Computed values

Formula & Space group & System & Method & Remark & Result & measured \\
\hline
Co$_3$PtNi$_2$ & I4$_1$/amd, tetragonal & (001) slab, d$_{slab}$ = 5.3 Å & LDA+SOC & - & DOS near E$_F$ (about ±0.2 eV) 1.802 states/eV per atom; largest local magnetic moment (spin contribution) 1.814 Bohr magnetons; maximum absolute local orbital moment 0.100 Bohr magnetons & - \\
BiTa$_7$O$_{19}$ & P$\bar{6}$c2, hexagonal & - & HSE06 & - & calculated minimum direct band gap 4.52 eV; calculated energy gap including spin-orbit interaction 4.06 eV & - \\
SrNb$_2$As$_2$ & I4/mmm, tetragonal & - & r2SCAN & - & calculated band gap 0.0 eV & - \\
CsSe$_3$S$_3$ & C2/c, monoclinic & - & r2SCAN+rVV10 & - & ρ 3.56 g/cm^3; energy above the convex hull of competing phases 40 meV atom⁻¹; cohesive energy per atom 2.94 eV/atom & - \\
amorphous Sb$_{0.22}$Te$_{0.59}$Se$_{0.19}$ & - & - & r2SCAN with HSE06's shift & a learned potential made the glass & optical constant n at 1550 nm 4.644 & - \\
RbNaPuCl$_6$ & P$\bar{3}$1c, trigonal & - & r2SCAN+rVV10 & - & energy above the hull (EAH) 24 meV atom⁻¹; cohesive energy per atom 3.70 eV/atom; ρ 3.22 g/cm^3; formation energy E$_f$ calculated with spin–orbit coupling (SOC) -2.210 eV/atom & - \\
amorphous Zn$_{0.56}$Ga$_{0.29}$Zr$_{0.15}$O$_{1.295}$ & - & - & r2SCAN+rVV10 & a learned potential made the glass; this method failed its lab check; its conductivities tend to be low & Allen–Feldman thermal conductivity κ$_{AF}$ at room temperature 0.865 W m-1 K-1; thermal diffusivity κ/(ρc) at room temperature 0.325 mm²/s & - \\
Pd$_3$Zn$_5$ & Cmmm, orthorhombic & - & r2SCAN & - & reflectance at 450 nm 45 %; reflectance at 550 nm 59 %; reflectance at 633 nm 68 %; reflectance at 650 nm 70 % & - \\
amorphous B78C13H9 at 2.095 g/cm³ & - & - & r2SCAN+rVV10 & a learned potential made the glass & optical relative permittivity ε$_{opt}$ 11.4; zero-frequency dielectric constant 14.7 & - \\
A15 vanadium-gallium & - & ε$_{biax}$ = +3% in the (001) plane & LDA & - & DOS near E$_F$ (about ±0.2 eV) 1.461 states/eV per atom; E$_{strain}$ 9.987 meV atom⁻¹; direction-averaged in-plane stress σ$_{ip}$ (positive for tension) 6.326 GPa & - \\
RbKBr$_2$F$_2$ & Cmcm, orthorhombic & ε$_{biax}$ = +3% in the (100) plane & r2SCAN & - & lowest optical-branch frequency at the BZ center (negative for an imaginary mode) 26.76 cm^-1; mean electronic dielectric constant ε$_∞$ 2.603; long-wavelength refractive index n$_∞$ averaged over polarisation directions 1.613 & - \\
Ta$_2$PtSe$_7$ & C2/m, monoclinic & - & r2SCAN+SOC & The undoped crystal's own electrons and holes change the coefficient by 10 μV/K or more up to 10²⁰ per cm³ at 300 K, up to 10²¹ at 600 K and up to 10²¹ at 900 K, and the second set's often at heavier doping and lower temperature too. Those values, of which some even have their sign reversed, hang on the overlap, and on giving electrons and holes the same relaxation time. r2SCAN can close a real gap. HSE06 gives these bands no gap & undoped electrical conductivity over relaxation time along the best-conducting direction at room temperature 35 ×10¹⁸ per Ω m s; undoped electrical conductivity over relaxation time along the best-conducting direction at 600 K 35 ×10¹⁸ per Ω m s; undoped electrical conductivity over relaxation time along the best-conducting direction at 900 K 38 ×10¹⁸ per Ω m s; undoped σ/τ along the second-best conducting axis at room temperature 14 ×10¹⁸ per Ω m s; undoped σ/τ along the second-best conducting axis at 600 K 12 ×10¹⁸ per Ω m s; undoped σ/τ along the second-best conducting axis at 900 K 12 ×10¹⁸ per Ω m s & - \\
indium tribromide & C2/m, monoclinic & - & r2SCAN+rVV10 & - & EFG tensor eigenvalue V$_{zz}$ for In 0.31 ×10²¹ V/m²; asymmetry parameter of the electric field gradient at In 0.33; size of the In NMR quadrupolar coupling C$_Q$ 5.79 MHz; highest In NQR frequency 0.956 MHz & - \\
CsZnBi$_2$ & I4/mmm, tetragonal & - & r2SCAN & - & mean atomic volume 38 Å^3/atom & - \\
ordered ReS₁.₅Te₀.₅ & Pm, monoclinic & - & r2SCAN+D3(BJ) & - & lowest optical-branch frequency at the BZ center (negative for an imaginary mode) 113.5 cm^-1 & - \\
SrPt$_2$GaSi & P4/nmm, tetragonal & - & r2SCAN & - & stiffness coefficient c$_{11}$ 159 GPa; stiffness coefficient c$_{12}$ 82.0 GPa; stiffness coefficient c$_{13}$ 109 GPa; stiffness coefficient c$_{33}$ 156 GPa; stiffness coefficient c$_{44}$ 48.3 GPa; stiffness coefficient c$_{66}$ 14.2 GPa & - \\
ordered Hf$_{0.75}$Ti$_{0.25}$O$_2$ & R$\bar{3}$m, rhombohedral & at p = 8 GPa & HSE06 & - & calculated band gap 3.6 eV & - \\
La$_3$Pt$_2$ZnIn$_3$ & P$\bar{6}$2m, hexagonal & - & r2SCAN & - & bulk modulus B$_0$ 82 GPa & - \\
D019 Ni$_3$In & - & - & r2SCAN & - & mean atomic volume 13 Å^3/atom & - \\
CeNiP$_2$ & I$\bar{4}$m2, tetragonal & - & r2SCAN & - & real part of the dielectric function at 633 nm 3.7; Im(ε) at 633 nm 19 & - \\
TaNb$_2$Se$_6$ & C2/m, monoclinic & - & r2SCAN+rVV10 & - & magnitude of the spin contribution to the niobium magnetic moment in the presence of SOC 0.15 Bohr magnetons & - \\
Sm2Zn17 & R-3m & - & r2SCAN & 4f levels left out & calculated band gap 0.0 eV & - \\
Fr$_2$PuBr$_6$ & Fm$\bar{3}$m, cubic & - & r2SCAN+U & - & formation energy -1.9 eV/atom & - \\
La6AgN3 & P21/m & - & r2SCAN+rVV10 & - & Bader volume averaged over Ag sites 34.6 Å3; Bader volume averaged over La sites 28.3 Å3; Bader volume averaged over N sites 16.0 Å3 & - \\
Al2WO6 & P42/mnm & (001) surface, ending in AlO2 over WO2 & r2SCAN & - & surface energy σ 1.6 J/m2 & - \\
RuMo2Se4 & P-1 & - & r2SCAN & - & avg. Bader charge (Ru) 0.21 e; avg. Bader charge (Mo) 1.01 e; avg. Bader charge (Se) -0.56 e & - \\
La3CuN3 & P4/mmm & - & vdW-DF & - & mean atomic volume 19 Å^3/atom & - \\
cubic InSb(110) on top of orthorhombic LaInO$_3$(100) & - & - & r2SCAN+rVV10 with HSE06 band edges & - & VBO (InSb relative to LaInO$_3$) 2.79 eV; CBO (InSb relative to LaInO$_3$) -1.47 eV & - \\
LaMoO4 & I41/a & - & r2SCAN+U & - & O 2p PDOS per atom integrated over occupied states 4.8; normalized first moment of the occupied O 2p projected density of states about the VBM -4.39 eV & - \\
chalcopyrite AgInSe2 & I-42d & In on Se's site & HSE06 & further charges may be stable & ε(1+/3+) − E$_v$ 0.16 eV; E$_c$ − ε(1+/3+) 0.77 eV; ε(0/1+) − E$_v$ 0.90 eV; E$_c$ − ε(0/1+) 0.03 eV & - \\
Rb$_2$Pu$_2$O$_7$ & Imma, orthorhombic & - & HSE06 & - & calculated band gap 2.2 eV & - \\
tungsten mononitride & P6$_3$/mmc, hexagonal & - & r2SCAN & - & mean atomic volume 10 Å^3/atom & WN (P-6m2): volume = 10.23 Å³/atom (diffraction) \\